NdCoIn₅ (P4/mmm) was studied in r2SCAN meta-GGA, where its B0 equals 69 GPa.
Within r2SCAN meta-GGA, double perovskite LiBa₂OsO₆ is found to have a Vzz at the Li nucleus of 0.00 ×10²¹ V/m², a Vzz at the Ba nucleus of 0.00 ×10²¹ V/m², a Vzz at the Os nucleus of 0.00 ×10²¹ V/m², a Vzz at the O nucleus of 3.04 ×10²¹ V/m², an electric field gradient asymmetry η at the oxygen nucleus of 0.00 and an O NQCC (absolute value) of 1.88 MHz.
Within r2SCAN meta-GGA, Y₅Ti₃N₈ (R-3m) is found to have a cell volume per atom of 12.4 A^3/atom.
V₃Ru₄Ge (Pmmm) was studied in r2SCAN meta-GGA, where its R at λ = 450 nm equals 61 %, its R at λ = 550 nm equals 59 %, its R at λ = 633 nm equals 59 % and its R at λ = 650 nm equals 59 %.
Zr₂IrZn (Fm-3m) was studied in r2SCAN meta-GGA, where its ρ equals 10.07 g/cc, its energy above the lowest-energy combination of other phases equals 133 meV per atom, its cohesive energy equals 5.55 eV per atom and its electronic DOS g(EF) equals 0.86 per eV per atom.
Hf₂InSb₃ (P-4m2) was studied in r2SCAN meta-GGA, where its electronic density of states N(EF) with SO coupling equals 0.35 per eV per atom.
Within r2SCAN + spin-orbit coupling, YCoRh (Imma) is found to have an orbital moment μL of Co for spins parallel to the c axis of 0.083 μ_B and an orbital moment μL of Co for spins parallel to the a axis of 0.089 μ_B.
K₄V₂O₅S₂ (C2/m) was studied in HSE06 hybrid DFT, where its calculated energy band gap equals 2.79 eV.
Within r2SCAN meta-GGA, Y₂ScAuC (P4/mmm) is found to have a Vzz at the Y nucleus of -21.3 ×10²¹ V/m², an electric field gradient asymmetry η at the yttrium nucleus of 0.09, a Vzz at the Sc nucleus of -15.8 ×10²¹ V/m², an electric field gradient asymmetry η at the scandium nucleus of 0.00, a Sc NQCC (absolute value) of 84.3 MHz and a highest pure quadrupole resonance frequency of scandium of 18.1 MHz.
A Sb dopant on a S site in Cd₅OS₄ (I-4m2) was studied in the study of a defect (r2SCAN, along one configuration coordinate), where its defect emission linewidth (FWHM) at room temperature equals 0.33 eV and its defect Huang-Rhys factor S equals 11.9.
Within r2SCAN meta-GGA, TiV₂C (Cmcm) is found to have a real dielectric function ε1(633 nm) of 7.1 and an imaginary permittivity ε″ at 633 nm of 22.
PtGeSi (P-62m) was studied in DFT (PBEsol), where its B0 equals 119 GPa.
ErRhGa (Pnma) was studied in r2SCAN meta-GGA (remark: metallic, and in good metals electrons carry most of the heat), where its bulk-to-shear modulus ratio equals 3.84, its speed of longitudinal sound waves equals 4.03 km/s, its transverse speed of sound equals 1.77 km/s, its mean sound velocity vm equals 2.00 km/s, its ΘD equals 226 K and its minimum phonon thermal conductivity equals 0.61 W/m·K.
Within r2SCAN meta-GGA, Am₄Ti₄O₉S₄ (Cm) is found to have a 2p orbital population per O atom (occupied states) of 4.8, an EF-referenced center of mass of the occupied O 2p partial DOS of -4.97 eV, a 3p orbital population per S atom (occupied states) of 4.6 and an EF-referenced center of mass of the occupied S 3p partial DOS of -3.55 eV.
Within r2SCAN meta-GGA, TaSn (P2₁3) is found to have an ωp of 3.78 eV, an rms electron group velocity at EF of 5.57 ×10⁵ m/s and a figure of merit ρ0λ of 19.6 ×10⁻¹⁶ Ω m².
Within r2SCAN meta-GGA, ZnAu₂Ga (P6₃/mmc) (at 10 GPa) is found to have a calculated energy band gap of 0.00 eV.
Within r2SCAN meta-GGA, the (10-10) facet of Y₂Zn₆Ge₃ (P-62m) (t_film = 19.4 Å) is found to have a DOS within ~0.2 eV of EF of 0.276 states/eV per atom.
tetragonal SrCuO₂ (under biaxial strain of -2.4% in the (100) plane) was studied in PBEsol+DMFT, where its largest long-lived d-shell local moment in the paramagnetic state equals 0.163 μ_B, its largest instantaneous d-shell moment m_inst equals 0.754 μ_B and its quasiparticle mass enhancement 1/Z equals 1.617.
Within HSE06 hybrid DFT, an interstitial Ta atom in Si₂(CN₂)N₂ (Aea2) is found to have a no-phonon line energy for electron trapping by the defect in charge state 0 of 3.01 eV, a structural relaxation energy after a defect of charge 0 captures an electron of 1.11 eV, a mean energy of the phonons coupled to electron capture by a center of charge 0 of 89 meV, a lower bound on the Huang–Rhys factor S for electron capture in charge state 0 of 12.4, a configuration-coordinate crossing-point barrier for electron capture by the 0 charge state of 0.82 eV and a peak photon energy emitted if electron capture by the 0 charge state is radiative of 1.91 eV.
PtPd₂ (P-3m1) was studied in DFT (PBEsol), where its lowest Γ-point phonon frequency excluding acoustic modes (imaginary reported as negative) equals 80.42 cm-1.
Within r2SCAN shifted to the HSE06 gap, Mg2NbN3 (C2/m) is found to have a n∞ of 2.83, an ion-clamped dielectric constant of 7.99, a 589 nm refractive index of 3.11, a long-wavelength Δn of 0.224, a Δn(589 nm) of 0.281 and an optical absorption edge at 1 μm⁻¹ (direct transitions only) of 2.78 eV.
Within HSE06 hybrid DFT, GaMo₄Te₄S₄ (F-43m) is found to have a calculated min. direct gap of 1.06 eV.
Within HSE06 hybrid DFT, GeO₂ (P2₁/c) is found to have a calculated energy band gap of 5.02 eV. When GeO2 (rutile, P42/mnm) is measured, the band gap is 4.68 eV (10 K, optical absorption).
The Y(3d5/2) photoemission peak of Y₂VO₅ (C2/c) was studied in r2SCAN+U, where its binding energy below the valence band edge equals 157.56 eV.